Calculated properties

Within PBEsol+DMFT, Co<sub>2</sub>Ge<sub>2</sub>W [Fmmm, no. 69] is found to have an electronic heat capacity coefficient γ of 12.705 mJ/(mol K²).

Within PBEsol+DMFT, MoNb<sub>2</sub>Ta [Cmm2, no. 35] is found to have an electronic heat capacity coefficient γ of 10.032 mJ/(mol K²).

Within PBEsol+DMFT, S<sub>2</sub>Te<sub>2</sub>TiW [P3m1, no. 156] is found to have an electronic heat capacity coefficient γ of 5.022 mJ/(mol K²).

CrTa<sub>2</sub> [I4/mmm, no. 139] was studied in PBEsol+DMFT, where its electronic heat capacity coefficient γ equals 9.768 mJ/(mol K²).

Al<sub>6</sub>TiW<sub>2</sub> [C222, no. 21] (at 6 gigapascals) was studied in PBEsol+DMFT, where its electronic heat capacity coefficient γ equals 19.233 mJ/(mol K²).

As measured, CNb (Fm-3m) has a Sommerfeld coefficient of 3 mJ/(mol K²) (from the normal state's heat capacity, on a pressed powder). Within PBEsol+DMFT, rock-salt CNb [Fm-3m, no. 225] ([110], [001] shear strain component = +1.8%) is found to have an electronic heat capacity coefficient γ of 1.850 mJ/(mol K²).

Within PBEsol+DMFT, O<sub>3</sub>Ti<sub>2</sub> [Ia-3, no. 206] is found to have an electronic heat capacity coefficient γ of 42.855 mJ/(mol K²).

Within PBEsol+DMFT, B<sub>2</sub>CRh<sub>2</sub>Tb [I4/mmm, no. 139] is found to have an electronic heat capacity coefficient γ of 4.128 mJ/(mol K²).